Simulation summary

With r2SCAN+rVV10, we obtain for HfPd3 (Pm-3m, no. 221) a mean atomic volume of 15.6 Å³ per atom. Measurements on HfPd3 (P63/mmc) find a volume of 15.57 Å³/atom (diffraction). Calculations on YAlCO (R-3m, no. 166) with SOGGA11 yield a mean atomic volume of 13.4 Å³ per atom. Calculations on Ag7Ni2 (I4/mmm, no. 139) (initialized in the I4/mmm phase) with DFT (r2SCAN) yield a mean atomic volume of 15.7 Å³ per atom. With DFT (r2SCAN), we obtain for La2Ir3PdSb4 (P-4m2) a mean atomic volume of 22.2 Å³ per atom. Calculations on PdNiSn (P4/nmm, no. 129) with r2SCAN+rVV10 yield a mean atomic volume of 15.7 Å³ per atom. Calculations on SnSi3Ge4 (P-43m, no. 215) with DFT (PBEsol) yield a mean atomic volume of 22.9 Å³ per atom. Calculations on CrSi2 (Fddd, no. 70) with DFT (r2SCAN) yield a mean atomic volume of 11.6 Å³ per atom. Experimentally, CrSi2 (P6422) has a volume of 12.02 Å³/atom (diffraction). Calculations on Y2TaMoCSi2 (Cm, no. 8) with HSE12+SOC yield a mean atomic volume of 17.9 Å³ per atom. Calculations on Na2LiTl3I6 (C2/m, no. 12) with r2SCAN+rVV10 yield a mean atomic volume of 36.1 Å³ per atom. With r2SCAN+rVV10, we obtain for zincblende MgSe a mean atomic volume of 26.0 Å³ per atom. With r2SCAN+rVV10, we obtain for LaAsTe (Pnma) a mean atomic volume of 28.5 Å³ per atom. When LaAsTe (Pnma) is measured, the volume is 28.05 Å³/atom (153 K, diffraction). Calculations on AgNi2Cu2 (Fmm2, no. 42) with EAM (force field) yield a mean atomic volume of 12.8 Å³ per atom.